Q: What does r²SCAN give for tetragonal Sc5Al2As (I4/mcm)?
A: The absolute value of the nuclear quadrupole coupling constant of arsenic is 60.2 MHz and the highest ν_NQR(As) is 30.1 MHz.

Measurements on RbPb (I41/acd) find a volume of 42.93 Å³/atom (295 K, diffraction).
Q: What does r²SCAN give for tetragonal RbPb (I4_1/acd)?
A: The V/N is 44 Å³/atom.

Task: estimate the r²SCAN result for tetragonal Mg4Au3Zn (P4/mmm).
Answer: optical reflectivity R at 450 nm 87 %, optical reflectivity R at 550 nm 88 %, optical reflectivity R at 633 nm 89 % and optical reflectivity R at 650 nm 89 %

Task: estimate the GGA-PBEsol result for cubic palladium (Fm-3m) (+0.8% biaxial strain in the (110) plane).
Answer: λep 0.337 and electron MFP at room temperature 7.520 nm

Q: What does r²SCAN give for cubic PdIn (Pm-3m)?
A: The optical reflectivity R at 450 nm is 42 %, the optical reflectivity R at 550 nm is 42 %, the optical reflectivity R at 633 nm is 48 % and the optical reflectivity R at 650 nm is 57 %.

Q: What does r²SCAN give for cubic BaEuInNbO6 (F-43m)?
A: The effective density of states in the valence band at room temperature is 3.5e+21 per cm³ and the separation of the two highest valence bands in the VBM spin channel is 0.00 eV.

In experiments on unstrained SiC (R3m), the volume is 10.34 Å³/atom (diffraction).
Task: estimate the EDIP (force field) result for 21H-carborundum (-1.5% biaxial strain in the (0001) plane).
Answer: V/N 10 Å³/atom

Task: estimate the r²SCAN result for hexagonal TaSi2N4 (P6_3/mmc).
Answer: bulk modulus 109 GPa

Q: What does r²SCAN+rVV10 with HSE06 band edges give for the cubic Fe(110)/cubic YN(100) interface (remark: this method failed a lab check: a barrier's change between two metals on one substrate)?
A: The barrier height ΦBn is -0.19 eV and the barrier height ΦBp is 1.25 eV.

Task: estimate the BSE on r²SCAN result for monoclinic Cu2MgIn2S5 (Cm).
Answer: S K-edge linear dichroism 0.47 Mb and energy of the first S K-edge peak below the conduction band minimum (BSE) -0.8 eV

Q: What does HSE06 give for tetragonal Cd2ScGe (P4/mmm)?
A: The V/N is 20 Å³/atom.

Q: What does HSE06 give for rhombohedral Tl2CdCoF6 (R-3m)?
A: The maximum absolute local magnetic moment on Co (atomic-sphere integration) is 2.66 μ_B.